First-principles data

PBE gives Mn5Ge3C (P63/mcm) an E_f of 0.0 eV/atom.
PBEsol gives Nd3TaO7 (C2221) an E_f of -3.3 eV/atom.
PW91 gives CsCl-type RuTi an E_f of -0.8 eV/atom. Experimentally, RuTi (Pm-3m) has a formation enthalpy of -154 kJ/mol (calorimetry).
r²SCAN+rVV10 predicts that CsMg4Sb2P (P4/mmm) has an E_f of -0.7 eV/atom.